## Y₃VO₆ [No. 148], evaluated at temperature T = 300 K
r²SCAN+U results
frequency below which heat is carried in 100 nm grains (50%): 86 cm-1
frequency below which heat is carried in 100 nm grains (90%): 211 cm-1

## C₁₄H₈CuF₄N₄O₄ [No. 2]
HSE06 results
electronic permittivity: 2.62
refractive index: 1.62
birefringence: 0.272
reflectance below the gap: 0.056
electronic polarisability: 30.2 Å³ per formula unit

## GaSe on TeO2
r²SCAN+rVV10 with HSE06 band edges results
remark: this method failed a lab check: barrier for holes
hole barrier from the lower sheet into the upper: -0.297 eV

## MnRe₂FeB₄ [No. 6]
PET-OMat-S (machine-learned potential) results
transverse speed of sound in a polycrystal: 3.221 km/s
elastic Debye temperature: 510.9 K

## Zr3AlC [Pm-3m], on the lattice of Ti3AlC
N12 results
lowest optical phonon at the zone centre (negative if imaginary): 251.0 cm⁻¹

## Ca₂Rh₃CuSb₄ [No. 115]
r2SCAN results
electrons per atom (filled shells, Sb 5p): 3.7
band centre from the Fermi level (filled shells, Sb 5p): -3.69 eV

## RbAu₄Sb₁₂ [No. 204]
r²SCAN+rVV10 results
energy of the cheapest swap of two unlike atoms: 0.86 eV

## crystalline Hf₃ScN₄/a-ZrO₂ interface, with 2 interfacial O atoms per nm²
r²SCAN with HSE06 band edges results
remark: a learned potential made the glass; doubtful
hole barrier: 4.075 eV

## Bi3Ga5O12 [Ia-3d]
r2SCAN results
highest phonon frequency: 718 cm-1
mean phonon frequency: 324 cm-1
Debye temperature of the mean phonon frequency: 622 K
widest phonon gap: 39 cm-1
zero point energy: 60.3 meV/atom
isochoric specific heat at 298 K: 0.339 J/(g K)

## Sr₂Ir₂Zn [No. 71]
r2SCAN results
elastic constant (C44): 27.4 GPa
elastic constant (C55): 30.0 GPa
elastic constant (C66): 46.1 GPa

## SrAl₃ [No. 194]
r2SCAN results
resistivity times mean free path along worst axis: 18.9 ×10⁻¹⁶ Ω m²

## CuNi₃O₆ [No. 65]
r²SCAN+U results
formation energy: -0.78 eV/atom

## Ta (0 0 1) [No. 229], 11.5 Å thin film
r2SCAN results
surface energy: 2.71 J/m2
experiment: Ta (Im-3m): mean surface energy = 2.5 J/m² (solid at melting point)

## non-crystalline SiO₂–Sc₂O₃–Y₂O₃ (78.8 mol% SiO₂, 17 mol% Sc₂O₃, 4.2 mol% Y₂O₃)
r2SCAN results
remark: a learned potential made the glass
formation energy: -3.167 eV/atom

## Bi₂Te₂Se [No. 11]
r²SCAN+rVV10 results
mean Bader basin volume (Bi): 26.9 Å³
mean Bader basin volume (Te): 39.0 Å³
mean Bader basin volume (Se): 33.3 Å³

## pyrite-type PtBi₂
r²SCAN+rVV10 results
states at Fermi level with spin-orbit coupling: 0.20 per eV per atom

## Pd2Se [Pnma]
r2SCAN results
net magnetic moment: 0.00 μB/atom

## AuTeO₄ [No. 12]
r2SCAN results
nearest neighbours (Te–O): 1.88 Å
nearest neighbours (Au–O): 1.97 Å

## Cs₂SrPbF₆ [No. 225]
r²SCAN shifted to the HSE06 gap results
onset of direct absorption at 10 per μm: 6.42 eV
direct absorption at 589 nm: 0.00 per μm
efficiency of an ideal solar cell 0.5 μm thick by direct absorption: 0.0 %

## LaAm₄N₅ [No. 87]
r2SCAN results
sizes of spin moments (with spin-orbit coupling, Am): 5.25 μB
sizes of spin moments (with spin-orbit coupling, N): 0.28 μB
net spin moment (with spin-orbit coupling): 23.34 μB per formula unit

## Cs4Br3Cl [Cmmm]
r²SCAN+rVV10 results
hole mass (along c): 5.0 m_e
hole mass (along b): 6.0 m_e
hole mass (along a): 6.3 m_e

## junction between AgTaO₃ and BiGaO₃ grown on SrTiO₃(001)
a dielectric-dependent hybrid + SOC results
remark: this method failed a lab check: barrier for electrons
electron barrier from the first layer into the second: 0.112 eV

## CuSbSe₂ [No. 6]
r²SCAN+rVV10 results
elastic constant (C46): 10.9 GPa

## ordered In₀.₈Ga₀.₂As (1 0 0) [No. 119], 8.5 Å thin film
HISS results
computed smallest direct gap: 1.704 eV
experiment: In0.8Ga0.2As (alloy, zinc blende, F-43m): band gap = 0.51 eV (film, 300 K, photoluminescence)

## NbPd₁₄Ag [No. 123]
r2SCAN results
unscreened plasma energy of free electrons: 4.08 eV
least unscreened plasma energy over polarisations: 3.55 eV
lowest plasmon: 8.11 eV
plasmonic quality −ε1/ε2 at 633 nm: 0.53
sunlight absorbed by an opaque piece: 29 %
daylight through a 10 nm film: 18 %

## Fm-3m SrF2(111) on Fm-3m Ni(111)
r²SCAN+rVV10 results
remark: this method missed its lab check
electronic permittivity of the film along the normal: 2.18

## Ag₂MgGeS₂Se₂ [No. 42]
HSE06 results
volume: 24.3 Å³/atom

## Ca4NdO5 [C2/m]
r2SCAN results
formation energy: -3.12 eV/atom

## NiGaF₅ [No. 20]
r²SCAN+U results
net magnetic moment: 0.00 μB/atom

## CaYbAsCl [No. 160]
r²SCAN+rVV10 results
mean Bader charge (Ca): 1.44 e
mean Bader charge (Yb): 1.45 e
mean Bader charge (As): -1.95 e
mean Bader charge (Cl): -0.94 e

## Fe₈Pt₆CoPd [No. 2]
r²SCAN+rVV10 results
largest spin moment on one atom: 3.341 μB

## rock-salt MgSe [No. 225]
r2SCAN results
net magnetic moment: 0.00 μB/atom